DFT results

monoclinic SnNbF6 (space group C2/m, no. 12) by HSE06+D3 -> calculated Eg^dir 2.64 eV, density ρ 5.14 g/cm3
orthorhombic Ba2Ag8S7 (space group Pmn21, no. 31) by r2SCAN meta-GGA -> calculated Eg^dir 1.47 eV
C22H26CdN8O6 (space group P-1) by HSE06 hybrid DFT -> calculated Eg^dir 4.46 eV, calculated band gap in the presence of spin-orbit coupling 4.45 eV
triclinic CaV2(P2O7)2 (space group P-1, no. 2) by HSE06 hybrid DFT -> calculated Eg^dir 3.14 eV
trigonal yttrium oxytelluride (space group P-3m1, no. 164) by HSE06 hybrid DFT -> calculated Eg^dir 1.62 eV, calculated band gap in the presence of spin-orbit coupling 1.19 eV
Li2CdSiO4 (space group Pmn21) by HSE06 hybrid DFT -> calculated Eg^dir 4.90 eV, calculated band gap in the presence of spin-orbit coupling 4.58 eV
monoclinic lithium yttrium bromide (space group C2, no. 5) by HSE06 hybrid DFT -> calculated Eg^dir 5.40 eV, calculated band gap in the presence of spin-orbit coupling 5.16 eV, calculated smallest direct gap including spin–orbit coupling (SOC) 5.35 eV
TlIr(SO4)2 (space group P-3) by HSE06 hybrid DFT -> calculated Eg^dir 4.35 eV, calculated band gap in the presence of spin-orbit coupling 4.24 eV, calculated smallest direct gap including spin–orbit coupling (SOC) 4.24 eV
double perovskite Cs2BiCuCl6 (space group Fm-3m) by HSEsol -> calculated Eg^dir 3.25 eV, calculated band gap in the presence of spin-orbit coupling 1.64 eV, density ρ 4.44 g/cm3, energy relative to the most stable decomposition products 13 meV atom⁻¹
monoclinic KCrAs2OSe6 (space group C2, no. 5) by HSE06 hybrid DFT -> calculated Eg^dir 1.97 eV
KEuPSe4 (space group P21/m), on the r2SCAN+rVV10 structure by LC-ωPBE -> calculated Eg^dir 6.70 eV [expt.: band gap 1.88 eV]
orthorhombic ScGaO3 (space group Pnma, no. 62) by HSEsol -> calculated Eg^dir 6.44 eV, density ρ 5.54 g/cm3, energy relative to the most stable decomposition products 57 meV atom⁻¹